First-principles data

At the DFT (r2SCAN) level, Fe1 Ga1 Ir1 Ti1 [F-43m] shows a heat capacity C_v at 50 K of 16.0 J/(mol K), a heat capacity C_v at 100 K of 51.6 J/(mol K), a heat capacity C_v at 200 K of 82.4 J/(mol K), a heat capacity C_v at 298 K of 91.2 J/(mol K), a heat capacity C_v at 600 K of 97.6 J/(mol K) and a heat capacity C_v at 1000 K of 98.8 J/(mol K).
According to DFT (r2SCAN), Bi1 Mg2 Sb1 Sr1 [P3m1] has a lowest zone-centre optic mode frequency (negative when imaginary) of 65.94 cm⁻¹, an average linear thermal expansion coefficient at 300 K of 14.01 ppm/K, a linear thermal expansion coefficient perpendicular to the c axis at 300 K of 12.77 ppm/K, a linear expansion coefficient α_∥c at 300 K of 16.49 ppm/K, a thermodynamic Grüneisen parameter γ_th at 300 K of 1.299 and an isobaric heat capacity at 300 K of 121.25 J/(mol K).
At the DFT (r2SCAN) level, As1 Nb1 [P-6m2] shows a vibrational contribution to the entropy at 50 K of 2.6 J/(mol K), a vibrational contribution to the entropy at 100 K of 13.6 J/(mol K), a vibrational contribution to the entropy at 200 K of 37.6 J/(mol K), a vibrational contribution to the entropy at 298 K of 55.0 J/(mol K), a vibrational contribution to the entropy at 600 K of 88.4 J/(mol K) and a vibrational contribution to the entropy at 1000 K of 113.4 J/(mol K).
According to a learned potential, harmonic, at constant volume, without any electrons' part, on a structure that the potential relaxed and DFT didn't, Ca1 O4 S1 [I41/amd] has a harmonic vibrational heat capacity at T = 298 K using a machine-learning force field (MLFF) of 96.0 J/(mol K). Experimentally, Ca1 O4 S1 (Cmcm) has a heat capacity of 99.7 J/(mol K) (298.15 K).
At the DFT (r2SCAN) level, Ag1 F9 Hg2 K3 [P-3m1] shows an energy above the convex hull of 54 meV atom⁻¹, a cohesive energy of the solid of 3.03 eV atom⁻¹, a DOS at E_F of 0.13 per eV per atom, a Sommerfeld parameter γ from the bare DOS at E_F of 4.5 mJ/(mol K²), a density of 4.99 g/cm3 and a formation enthalpy with spin-orbit coupling of -2.074 eV atom⁻¹.
At the DFT (r2SCAN) level, Cu3 Sn1 [Pm-3m] shows an energy above the convex hull of 74 meV atom⁻¹, a cohesive energy of the solid of 3.66 eV atom⁻¹, a DOS at E_F of 0.27 per eV per atom, a Sommerfeld parameter γ from the bare DOS at E_F of 2.56 mJ/(mol K²), a density of 9.15 g/cm3 and a formation enthalpy with spin-orbit coupling of 0.075 eV atom⁻¹. In the lab, Cu3 Sn1 (orthorhombic Cu3Ti type, Pmmn) shows a density of 8.9 g/cm³. In the lab, Cu3 Sn1 (phase not stated) shows a formation enthalpy of -30.1 kJ/mol.
At the PBEsol+DMFT level, NiTi [P21/m] shows a linear specific heat coefficient γ of 2.870 mJ/(mol K²).
At the DFT (r2SCAN) level, YScPtZn [F-43m] shows an energy above the convex hull of 72 meV atom⁻¹, a cohesive energy of the solid of 4.66 eV atom⁻¹, a DOS at E_F of 0.49 per eV per atom, a Sommerfeld parameter γ from the bare DOS at E_F of 4.64 mJ/(mol K²), a density of 8.24 g/cm3 and a formation enthalpy with spin-orbit coupling of -0.828 eV atom⁻¹.
At the DFT (r2SCAN) level, Ti2 Zn9 Zr1 [R-3m] shows an energy above the convex hull of 27 meV atom⁻¹, a cohesive energy of the solid of 2.60 eV atom⁻¹, a DOS at E_F of 0.39 per eV per atom, a Sommerfeld parameter γ from the bare DOS at E_F of 11.2 mJ/(mol K²) and a density of 7.15 g/cm3.
At the DFT (r2SCAN) level, As1 Cu2 Se3 [Fdd2] shows an energy above the convex hull of 60 meV atom⁻¹, a cohesive energy of the solid of 3.17 eV atom⁻¹, a DOS at E_F of 0.61 per eV per atom, a Sommerfeld parameter γ from the bare DOS at E_F of 8.64 mJ/(mol K²) and a density of 5.45 g/cm3.
At the DFT (r2SCAN) level, Nb1 Rh5 Zn4 [P4/mmm] shows an energy above the convex hull of 94 meV atom⁻¹, a cohesive energy of the solid of 4.43 eV atom⁻¹, a DOS at E_F of 0.55 per eV per atom, a Sommerfeld parameter γ from the bare DOS at E_F of 13.0 mJ/(mol K²) and a density of 10.38 g/cm3.
According to DFT (r2SCAN), In1 Pd7 Sb2 [I4/mmm] has an energy above the convex hull of 31 meV atom⁻¹, a cohesive energy of the solid of 4.08 eV atom⁻¹, a DOS at E_F of 0.29 per eV per atom, a Sommerfeld parameter γ from the bare DOS at E_F of 6.9 mJ/(mol K²), a density of 10.23 g/cm3 and a formation enthalpy with spin-orbit coupling of -0.455 eV atom⁻¹.
At the DFT (r2SCAN) level, Ag1 Ba3 [Immm] shows an energy above the convex hull of 43 meV atom⁻¹, a cohesive energy of the solid of 2.34 eV atom⁻¹, a DOS at E_F of 0.82 per eV per atom, a Sommerfeld parameter γ from the bare DOS at E_F of 7.76 mJ/(mol K²) and a density of 4.40 g/cm3.
According to DFT (r2SCAN), In1 Mg3 Pd1 [C2/m] has an energy above the convex hull of 21 meV atom⁻¹, a cohesive energy of the solid of 2.70 eV atom⁻¹, a DOS at E_F of 0.25 per eV per atom, a Sommerfeld parameter γ from the bare DOS at E_F of 2.95 mJ/(mol K²) and a density of 4.75 g/cm3.
At the DFT (r2SCAN) level, Gd3 In5 [Cmcm] shows an energy above the convex hull of 0.0 meV atom⁻¹, a cohesive energy of the solid of 3.60 eV atom⁻¹, a DOS at E_F of 0.53 per eV per atom, a Sommerfeld parameter γ from the bare DOS at E_F of 10.08 mJ/(mol K²) and a density of 8.24 g/cm3.
At the PBEsol+DMFT level, Co8 Ir1 [I4/mmm] shows a linear specific heat coefficient γ of 86.967 mJ/(mol K²).
At the Eliashberg theory (on r2SCAN's linear response, with PBEsol's spin-orbit correction) level, β-W shows an electronic heat capacity coefficient calculated with r2SCAN, after any correction for spin-orbit interaction of 0.84 mJ/(mol K²), a r2SCAN superconducting critical temperature from the anisotropic Eliashberg equations with any spin–orbit coupling (SOC) correction applied of 0.0 K, an electron-phonon mass enhancement parameter λ at the r2SCAN level, after any spin-orbit coupling correction of 0.25, a T_c (iso. Eliashberg, r2SCAN, incl. any SOC correction) of 0.0 K, a product λ⟨ω²⟩ of EPC constant and mean square phonon frequency of 93.9 meV² and a logarithmic moment ω_log of the Eliashberg spectral function at the r2SCAN level, after any spin-orbit correction of 18.0 meV. In the lab, W (bcc, Im-3m) shows a Sommerfeld coefficient of 0.9 mJ/(mol K²).
According to DFT (r2SCAN), Au3 Ca2 Si1 [Cm] has an energy above the convex hull of 0.0 meV atom⁻¹, a cohesive energy of the solid of 3.95 eV atom⁻¹, a DOS at E_F of 0.38 per eV per atom, a Sommerfeld parameter γ from the bare DOS at E_F of 5.46 mJ/(mol K²), a density of 9.11 g/cm3 and a formation enthalpy with spin-orbit coupling of -0.779 eV atom⁻¹.
At the DFT (r2SCAN) level, baddeleyite-type TiO2 [P21/c] shows a heat capacity C_v at 50 K of 3.0 J/(mol K), a heat capacity C_v at 100 K of 14.7 J/(mol K), a heat capacity C_v at 200 K of 39.3 J/(mol K), a heat capacity C_v at 298 K of 53.4 J/(mol K), a heat capacity C_v at 600 K of 68.1 J/(mol K) and a heat capacity C_v at 1000 K of 72.3 J/(mol K). When TiO2 (tetragonal) is measured, the heat capacity is 56.7 J/(mol K) (311 K).
According to r2SCAN+rVV10, BaPtSb [P63/mmc] has an energy above the convex hull of 7 meV atom⁻¹, a cohesive energy of the solid of 4.78 eV atom⁻¹, a DOS at E_F of 0.90 per eV per atom, a Sommerfeld parameter γ from the bare DOS at E_F of 6.33 mJ/(mol K²), a density of 8.56 g/cm3 and a formation enthalpy with spin-orbit coupling of -1.034 eV atom⁻¹. Experimentally, BaPtSb (P-6m2) has a Sommerfeld coefficient of 6.87 mJ/(mol K²) (by heat capacity, on single crystals).
At the PBEsol+DMFT level, Al4 Ca1 Ir2 Rh1 [R-3m] shows a linear specific heat coefficient γ of 3.232 mJ/(mol K²).
At the PBEsol+DMFT level, Co3 V1 [I4/mmm] (at the lattice parameters of VPd3) shows a linear specific heat coefficient γ of 109.20 mJ/(mol K²).
At the DFT (r2SCAN) level, Cu1 Pd1 Pt14 [Amm2] shows an energy above the convex hull of 40 meV atom⁻¹, a cohesive energy of the solid of 5.48 eV atom⁻¹, a DOS at E_F of 1.53 per eV per atom, a Sommerfeld parameter γ from the bare DOS at E_F of 57.6 mJ/(mol K²), a density of 19.94 g/cm3 and a formation enthalpy with spin-orbit coupling of -0.009 eV atom⁻¹.
According to r2SCAN+rVV10, Si0.6Sr0.4O1.6 glass (remark: a learned potential made the glass) has a S_vib(300 K) of 2.24 k_B per atom and a phonon zero-point energy of 85.9 meV atom⁻¹.